First-principles data

[r²SCAN] chalcopyrite CuGaSe2 [I-42d]: thermal expansion coefficient along the a axis at room temperature = 10.8 ppm/°C, thermal expansion coefficient along the b axis at room temperature = 10.8 ppm/°C, axial thermal expansivity α_c at room temperature = 7.6 ppm/°C [lab value: linear thermal expansion coefficient 13.1 10⁻⁶/K (in the basal plane, 295 K), linear thermal expansion coefficient 5 10⁻⁶/K (chalcopyrite, along c)]
[PET-OMat-S (machine-learned potential)] MnAu5 [C2/m, #12] (remark: without LO-TO splitting): highest optical phonon frequency at Γ = 154 cm^-1
[r²SCAN] CeCr2Al20 [Fd-3m, #227]: compression modulus = 93 GPa
[r2SCAN+rVV10] Fr2LiGdBr6 [Fm-3m, #225]: Bader volume averaged over Fr sites = 42.5 Å^3, Bader volume averaged over Li sites = 3.9 Å^3, Bader volume averaged over Gd sites = 16.7 Å^3, Bader volume averaged over Br sites = 38.8 Å^3
[r2SCAN+rVV10] C7H6BrN3O [P-1]: elastic tensor component C11 = 21.3 GPa, elastic tensor component C12 = 13.3 GPa, elastic tensor component C13 = 15.3 GPa, elastic tensor component C22 = 41.2 GPa, elastic tensor component C23 = 10.0 GPa, elastic tensor component C33 = 23.9 GPa
[r2SCAN+U] W2O4(PO4) [P212121]: spin polarization P of the electric current = 100 %
[r²SCAN] RhIr2S4 [C2/m, #12]: computed bandgap energy = 0.00 eV
[HSE06] NiMoO4 (nickel molybdate) [Cmcm, #63]: computed direct gap E_g^dir = 4.76 eV [lab value: NiMoO4 (C2/m): smallest direct gap 2.99 eV (single crystal, 295 K, optical absorption)]